Q: What does Boltzmann equation in r2SCAN, with Cd's mass set to 200.6 give for CdAg<sub>2</sub>SiTe<sub>4</sub> [I-4] (temperature: 300, mass of: Cd, mass: 200.6)?
A: The Tr(κ<sub>ph</sub>)/3 at T = 300 K from the phonon Boltzmann equation at the r2SCAN level, with one atomic species assigned a different mass is 0.97 W/mK, the phonon thermal conductivity κ<sub>ph</sub> in the highest-κ direction at 300 K, from the Boltzmann equation with r2SCAN and a modified mass for one element is 1.01 W/mK, the lowest directional κ<sub>L</sub> at 300 K (r2SCAN, phonon BTE, mass of one element altered) is 0.95 W/mK, the κ<sub>lat</sub> anisotropy ratio (max/min) at 300 K from the r2SCAN phonon BTE with mass substitution on a single element is 1.07, the κ<sub>lat</sub> (avg., isotopically pure, 300 K, r2SCAN-BTE, mass of one element modified) is 0.98 W/mK and the average frequency-normalised phonon broadening at 300 K from Boltzmann transport in r2SCAN with a modified mass for one element is 4.80 %.

Task: estimate the r2SCAN+rVV10 result for hexagonal close-packed krypton.
Answer: formation energy relative to the convex hull 0.0 meV atom⁻¹, crystal binding energy relative to isolated atoms 0.14 eV/atom and density 3.21 g/cm³
Experiment gives Kr (fcc, Fm-3m) a density of 3.07 g/cm³. Experiment gives Kr (solid, Fm-3m) a cohesive energy of 0.116 eV per atom (0 K).

Q: What does HSE06+SOC give for electrons in the conduction band of Bi<sub>2</sub>CaO<sub>6</sub> [P4<sub>2</sub>/mnm]?
A: The S at carrier concentration 1e+18 cm⁻³ and T = 900 K is -468 μV/K, the S at carrier concentration 1e+19 cm⁻³ and T = 900 K is -280 μV/K and the S at carrier concentration 1e+20 cm⁻³ and T = 900 K is -115 μV/K.

Task: estimate the DFT (r2SCAN) result for In<sub>3</sub>Ni<sub>2</sub>Mg<sub>4</sub> [C2/m].
Answer: absorptive part of the interband relative permittivity at 0.5 eV 86, absorptive part of the interband relative permittivity at 0.75 eV 57, absorptive part of the interband relative permittivity at 1 eV 40, absorptive part of the interband relative permittivity at 1.25 eV 28, absorptive part of the interband relative permittivity at 1.5 eV 22 and absorptive part of the interband relative permittivity at 2 eV 20

Q: What does vdW-DF3-opt2 give for TiNbVW [F-43m] (-0.75% biaxial strain in the (001) plane)?
A: The calculated E<sub>gap</sub> is 0.0 eV.

Q: What does r2SCAN+U give for NiYBO<sub>4</sub> [P-3m1]?
A: The density is 5.33 g/cm³ and the energy relative to competing phases is 337 meV atom⁻¹.

Task: estimate the an estimate of Ce³⁺'s light (PBEsol ΔSCF and a learned potential's force constants) result for YOF [P21/c].
Answer: predicted Stokes shift ΔS of the Ce³⁺ activator 0.19 eV and estimated FWHM of each of the two Ce³⁺ emission bands at 300 K 178 meV

Q: What does DFT (r2SCAN) give for MgTaTeO6 [P-31c]?
A: The zz component of the Mg electric-field-gradient tensor in its principal axis system is 0.31 ×10²¹ V/m², the electric field gradient asymmetry η at the magnesium nucleus is 0.00, the size of the Mg NMR quadrupolar coupling C<sub>Q</sub> is 1.50 MHz, the max. NQR freq. (Mg) is 0.451 MHz, the zz component of the Ta electric-field-gradient tensor in its principal axis system is 20.2 ×10²¹ V/m² and the electric field gradient asymmetry η at the tantalum nucleus is 0.00.